Crystal	Symmetry	System	experiment	Functional	Volume [Å³ per atom]
CuNi5Al2	I4/mmm	-	-	MACE-MPA-0 (machine-learned potential)	11.4
Ti5Mo4Ni	P4/mmm	-	-	EAM (force field)	16.0
orthorhombic Ta₅Cu	Cmmm	-	-	DFT (r2SCAN)	17.0
triclinic Ba₂Ca₅AgW₈O₃₂	P1	-	-	r2SCAN+U+rVV10	13.6
NaSm2IrO6	P21/c	-	volume = 12.66 Å³/atom (294 K, diffraction)	DFT (r2SCAN)	12.6
Cs2AgF4	Cmce	-	Cs2AgF4 (I4/mmm): volume = 21.27 Å³/atom (diffraction)	HSEsol	20.8
Ag2HgGeSe2Te2	Fmm2	+3% uniaxial strain along [100]	-	r2SCAN+D3(BJ)-ATM	29.2
hexagonal Zn₃PdGa₂Al₃	P6̄2m	-	-	DFT (r2SCAN)	15.8
InAlGa2AsSb3	Pm	-	-	DFT (r2SCAN)	28.9
trigonal La₂Pd₁₂As₇	P3̄	-	-	DFT (r2SCAN)	17.4
rhombohedral Ti₂In₂N	R3̄m	-	-	rev-vdW-DF2	16.7
orthorhombic Mg₂CdZnSe₄	Amm2	-	-	r2SCAN+D4	25.7
cubic Co₂NiAl	Fm3̄m	-1.6% [111] uniaxial strain	-	MEAM (force field)	11.1
cubic Ba₂UCmO₆	Fm3̄m	-	-	r2SCAN+U	17.5
trigonal PtNiCu₂Al₆	P3m1	+0.5% biaxial strain parallel to (0001)	-	EAM (force field)	16.0
TiPt2S3Se3	Cm	-	-	r2SCAN+D3(BJ)	20.5